First-principles data

Compound	Symmetry	Functional	Remark	Result	experiment
monoclinic Bi1 Cs2 Pr1 S4	P2/m	r2SCAN+rVV10	4f levels left out	hull distance 0.0 meV/atom; volumetric mass density 5.02 g/cc; energy of formation including the spin-orbit interaction -1.490 eV/atom	-
Mg2(SeO3)F2	Pnma	r²SCAN	-	hull distance 0.0 meV/atom; energy of cohesion 4.61 eV/atom; volumetric mass density 3.78 g/cc	-
trigonal Cs1 I6 K1 Tc1	P312	r2SCAN+rVV10	-	hull distance 126 meV/atom; energy of cohesion 2.72 eV/atom; volumetric mass density 3.89 g/cc; energy of formation including the spin-orbit interaction -0.813 eV/atom	-
monoclinic La2 Na3 Np1 Te6	C2/m	r2SCAN+rVV10	-	hull distance 0.0 meV/atom; energy of cohesion 4.19 eV/atom; volumetric mass density 5.55 g/cc; energy of formation including the spin-orbit interaction -1.505 eV/atom	-
Na3LiMo2O6	P-1	r2SCAN+U	-	hull distance 6 meV/atom; volumetric mass density 4.55 g/cc	-
KCeCdSe3	Cmcm	r2SCAN+rVV10	-	hull distance 33 meV/atom; energy of cohesion 4.01 eV/atom; volumetric mass density 4.90 g/cc	-
KNaIn2Br6	R3	r2SCAN+rVV10	-	hull distance 62 meV/atom; energy of cohesion 2.89 eV/atom; volumetric mass density 3.82 g/cc	-
monoclinic Cl5 Pa1	C2/c	r2SCAN+rVV10	-	hull distance 0.0 meV/atom; energy of cohesion 4.40 eV/atom; volumetric mass density 3.78 g/cc; energy of formation including the spin-orbit interaction -2.170 eV/atom	density = 3.74 g/cm³ (monoclinic), formation enthalpy = -1143 kJ/mol (at 298 K, from enthalpies of solution)
trigonal Ca1 O3 Sr2	P-3m1	r²SCAN	-	hull distance 25 meV/atom; energy of cohesion 5.40 eV/atom; volumetric mass density 4.55 g/cc	-
tetragonal Gd2 O5 Pt1 Sr1	P4/mbm	r²SCAN	-	hull distance 34 meV/atom; energy of cohesion 6.17 eV/atom; volumetric mass density 8.94 g/cc; energy of formation including the spin-orbit interaction -2.865 eV/atom	-
monoclinic Co3 Na1 Ni1 O8	C2/m	r2SCAN+U	-	hull distance 51 meV/atom; volumetric mass density 4.22 g/cc	-
trigonal Cl2 Hf1 O6 P2	P-3m1	r2SCAN+rVV10	-	hull distance 19 meV/atom; energy of cohesion 5.59 eV/atom; volumetric mass density 3.93 g/cc; energy of formation including the spin-orbit interaction -2.539 eV/atom	-